Calculated properties

1. ceria (CeO2) (space group Fm-3m, no. 225), biaxially strained by -1.5% in the (001) plane: PBEsol (remark: doubtful) reciprocal of the direction-averaged inverse hole effective mass 1.330 m0
2. cubic AlLaO3, P = 9 GPa: GW (G₀W₀@PBE) calculated band gap 4.9 eV; vs experimental value: AlLaO3 (perovskite, R-3c) at ambient pressure: band gap = 5.6 eV
3. zinc-blende AlP (space group F-43m, no. 216), +2% axial strain along [001] at fixed cross-section: GLLB-SC reciprocal of the direction-averaged inverse hole effective mass 0.391 m0
4. 2H delafossite CuGaO2: r2SCAN (remark: doubtful: it includes the strain energy of another functional's geometry) formation energy from the elements -1.5 eV/atom
5. cubic lithium strontium aluminum hydride (LiSrAlH6) (space group F-43m, no. 216): r2SCAN magnetic moment 0.0 Bohr magnetons per atom
6. orthorhombic plutonium tungsten oxide (PuW2O7) (space group Cmc2_1, no. 36): r2SCAN (remark: the magnetic order is undecided) maximum local magnetic moment 4.48 μB, magnetisation μ0M 0.00 T, abs(P(EF)) 0.0 %, lowest energy among non-FM spin configurations, referenced to FM -3 meV per magnetic atom
7. monoclinic BrGaSe (space group P2_1/c, no. 14): HSE06 calculated band gap 3.4 eV
8. tetragonal IrPtNiAl3 intermetallic (space group P4mm, no. 99): r2SCAN volume 13 Å3/atom
9. rhombohedral lithium strontium fluoride (LiSrF3) (space group R-3c, no. 167): r2SCAN0 magnetic moment 0.0 Bohr magnetons per atom
10. cubic rubidium zirconium bromide (Rb2ZrBr6) (space group Fm-3m, no. 225): HSE06 calculated band gap 3.8 eV
11. trigonal barium nitride (BaN2) (space group P3_121, no. 152): r2SCAN volume 19 Å3/atom; vs experimental value: BaN2 (C2/c): volume = 18.37 Å³/atom (295 K, diffraction)
12. TiTaCN (space group P4/mmm): PET-OMAD-S (machine-learned potential) C44 114.1 GPa, Hill-averaged Poisson ratio 0.266, polycrystalline longitudinal sound velocity 6.885 km/s, isotropic aggregate VS 3.887 km/s, θD from elastic constants 593.9 K
13. hexagonal lutetium copper silicide (LuCuSi) (space group P6_3/mmc, no. 194): r2SCAN solar absorptance of a flat surface 43 %, negative of the ratio of the real to the imaginary part of the permittivity at 633 nm 0.47, reflectivity R(λ = 633 nm) 65 %, ΔR between polarizations at 633 nm 4 points, intermediate principal plasma energy normalized to the largest 1
14. SnGe (space group F222), -2.4% biaxial strain in the (100) plane: GFN1-xTB (tight binding) strain energy 16.12 meV/atom, avg. in-plane stress (+ = tension) -5.636 GPa
15. YOI (space group P4/nmm), sheet, 1 layer: SevenNet-l3i5+D3(BJ) (machine-learned potential) cleavage energy 0.3 J m-2
16. CrNbF6 (space group P4/mmm): r2SCAN+U maximum local magnetic moment 2.67 μB, magnetisation μ0M 0.14 T, abs(P(EF)) 26 %, lowest energy among non-FM spin configurations, referenced to FM -20 meV per magnetic atom